formula  symmetry  case  functional  remark  result  observed
SnIn$_2$Pt$_2$  #164  -  PET-MAD-S 1.6 (machine-learned potential)  -  elastic constant C$_{44}$ 34.48 GPa; VRH Poisson's ratio 0.378; longitudinal wave velocity of the polycrystalline aggregate 3.376 km s⁻¹; transverse elastic wave velocity in the polycrystal 1.495 km s⁻¹; θ$_D$^el 183.3 K  -
GaIr$_2$Mg$_8$  #12  -  DFT-r2SCAN  -  Drude plasma frequency 3.81 eV; rms electron group velocity at E$_F$ 5.86 ×10⁵ m/s; product of electrical resistivity ρ and carrier mean free path λ 21.4 ×10⁻¹⁶ Ω m²; lowest plasma frequency ω$_p$ 3.24 eV; maximum plasma energy ħω_p 4.08 eV; resistivity scaling figure of merit ρλ for the best axis 19.1 ×10⁻¹⁶ Ω m²  -
Ga$_2$S$_2$Se  #109  -  PET-OMAD-S (machine-learned potential)  -  E$_f$ -0.64 eV per atom  -
In$_2$LaS$_4$  #63  -  DFT-r2SCAN  -  unscreened Drude plasma energy 2.82 eV; lowest principal unscreened plasma frequency 0.86 eV; lowest plasmon energy ħω_pl 15.27 eV; solar absorptance of an opaque sample 70 %; luminous transmittance of a 10 nm thick film 79 %; width of the photon-energy range with hyperbolic dispersion 0.71 eV  -
rubidium iodate  #31  -  HSE06+BSE  -  lowest direct exciton binding energy 0.570 eV; lowest dipole-allowed exciton energy 3.277 eV; n at 589 nm including e–h interaction 2.019  -
Sn$_2$Si$_3$Ge$_5$  #160  -  DFT-r2SCAN  -  lattice parameter along the a axis 4.082 angstrom; lattice constant c 50.19 angstrom; volumetric mass density 4.709 g/cm^3; average nearest-neighbour interatomic distance 2.443 angstrom; distance from germanium to the closest atom in its first coordination shell 2.385 angstrom; d$_{max}$ from Ge to its first coordination shell 2.649 angstrom  -
RbDyS$_2$(10$\bar{1}$4)/calcium hexafluoroplatinate (01$\bar{1}$2) interface  -  -  r²SCAN+rVV10 with HSE06 band edges  4f levels left out  valence band discontinuity ΔE$_v$ (positive if higher in RbDyS$_2$) 2.86 eV; conduction band discontinuity ΔE$_c$ (positive if higher in RbDyS$_2$) 1.35 eV  -
Al$_3$Ca$_8$  #2  -  DFT-r2SCAN  -  volume 32.1 A^3/atom  -
SnAsTe3  R3m  -  r²SCAN+rVV10  -  Fermi-level DOS projected onto Sn 5s orbitals (per eV per Sn atom) 0.39; Fermi-level DOS projected onto Sn 5p orbitals (per eV per Sn atom) 0.10; Fermi-level DOS projected onto As 4s orbitals (per eV per As atom) 0.060; Fermi-level DOS projected onto As 4p orbitals (per eV per As atom) 0.13; Fermi-level DOS projected onto Te 5s orbitals (per eV per Te atom) 0.008; Fermi-level DOS projected onto Te 5p orbitals (per eV per Te atom) 0.52  -
amorphous Si53Al40Zr7 oxide  -  -  r²SCAN+rVV10  a learned potential made the glass  specific mass 2.71 g/cm^3  -
BiYCa$_2$O$_6$  #146  -  DFT-r2SCAN  -  bulk elastic modulus 128 GPa  -
NpO$_2$I  #11  -  r²SCAN+rVV10  -  volume 22.5 A^3/atom  -
Al$_3$Co$_2$Fe$_3$  #160  -  DFT-r2SCAN  -  E$_f$ -0.25 eV per atom  -
HfSnSi$_2$O$_8$  #65  -  LMBJ  -  orientationally averaged effective hole mass (harmonic average) 1.843 m_e  -
AgMg$_2$  #189  -  DFT-r2SCAN  -  imaginary dielectric function ε$_2$ (interband only) at 0.5 eV 104; imaginary dielectric function ε$_2$ (interband only) at 0.75 eV 61; imaginary dielectric function ε$_2$ (interband only) at 1 eV 39; imaginary dielectric function ε$_2$ (interband only) at 1.25 eV 24; imaginary dielectric function ε$_2$ (interband only) at 1.5 eV 18; imaginary dielectric function ε$_2$ (interband only) at 2 eV 24  -
FeMnCaP$_2$  #119  -  DFT-r2SCAN  -  C11 146 GPa; C12 46.0 GPa; C13 29.8 GPa; C33 45.0 GPa; C44 23.1 GPa; C66 56.4 GPa  -
paramontroseite vanadium(IV) oxide  -  -  r²SCAN+U  -  bulk elastic modulus 146 GPa  VO2 (monoclinic M1, P21/c): bulk modulus = 194 GPa (single crystal, 300 K, single-crystal XRD equation of state)
Ca$_2$H$_3$B$_5$O$_{11}$  #5  -  DFT-r2SCAN  -  H 1s electron count per atom (filled states) 0.3; centroid of the occupied H 1s PDOS (E$_{VBM}$ = 0) -5.53 eV; B 2p electron count per atom (filled states) 1.1; centroid of the occupied B 2p PDOS (E$_{VBM}$ = 0) -5.15 eV; O 2p electron count per atom (filled states) 5.0; centroid of the occupied O 2p PDOS (E$_{VBM}$ = 0) -2.86 eV  -
Zn$_3$Mg$_3$Sr  #176  -  DFT-r2SCAN  -  Zn 3d electron count per atom (filled states) 10; band center ε_3d − E$_F$ of occupied Zn states -7.57 eV  -
PdIrMg$_2$  #123  -  DFT-r2SCAN  -  EFG tensor eigenvalue V$_{zz}$ for Mg 0.25 ×10²¹ V/m²; η$_Q$(Mg) 0.00; Mg quadrupolar coupling magnitude 1.21 MHz; maximum magnesium nuclear quadrupole resonance (NQR) frequency 0.363 MHz; EFG tensor eigenvalue V$_{zz}$ for Pd -4.01 ×10²¹ V/m²; η$_Q$(Pd) 0.00  -
Co$_5$B$_2$  #65  -  mBEEF  doubtful: it includes the strain energy of another functional's geometry  E$_f$ -0.08 eV per atom  -
Al$_4$Ru$_5$W  #123  -  DFT-PBEsol  -  DOS within ~0.2 eV of E$_F$ 0.733 states/eV per atom  -
NbHgCsCl$_6$  #149  -  r²SCAN+rVV10  -  splitting of the top two valence bands 1.55 eV  -
MgAu5Zn  P4/mmm  -  DFT-r2SCAN  -  imaginary dielectric function ε$_2$ (interband only) at 0.5 eV 101; imaginary dielectric function ε$_2$ (interband only) at 0.75 eV 51; imaginary dielectric function ε$_2$ (interband only) at 1 eV 30; imaginary dielectric function ε$_2$ (interband only) at 1.25 eV 21; imaginary dielectric function ε$_2$ (interband only) at 1.5 eV 15; imaginary dielectric function ε$_2$ (interband only) at 2 eV 6.0  -
barium manganese tetrafluoride  #141  -  r²SCAN+U  -  convex hull distance ΔE$_{hull}$ 103 meV per atom; volumetric mass density 3.71 g/cm^3  BaMnF4 (Cmc21): density = 4.59 g/cm³
Ru$_3$MnTi$_2$Si$_2$  #115  -  DFT-r2SCAN  -  E$_f$ -0.79 eV per atom  -
Ga$_2$Mo$_2$C  #194  single germanium impurity atom  DFT-r2SCAN  it replaces Ga  solution energy E$_{sol}$ at solute saturation 0.01 eV; change in volume on solute incorporation -3.2 Å³ per solute atom  -
InGaO$_3$(0001) grown on calcium hexafluoroplatinate (01$\bar{1}$2)  -  -  r²SCAN+rVV10  -  ideal work of separation (W$_{sep}$) 0.667 J/m^2; minimum interfacial distance 2.00 angstrom; interfacial dipole 1.00 eV  -
cadmium(II) oxide  #160  -  HSE06 + SOC  -  intrinsic charge-carrier density (n$_i$, 600 K) 1.5e+15 per cm³; intrinsic charge-carrier density (n$_i$, 900 K) 9.1e+16 per cm³  -
FeNbB  #189  -  DFT-r2SCAN  -  fractional change in magnetic moment per fractional change in volume 3.28; bulk modulus B 236 GPa  -
akimotoite (magnesium metasilicate)  -  titanium-on-silicon substitution ($\mathrm{Ti_{Si}}$), on 1 of 14 sublattice sites  r²SCAN+D3(BJ)  -  energy of substitution -0.72 eV  -
Hf$_3$GeO$_8$  #121  -  DFT-r2SCAN  -  O 2p electron count per atom (filled states) 5.0; centroid of the occupied O 2p PDOS (E$_{VBM}$ = 0) -2.48 eV  -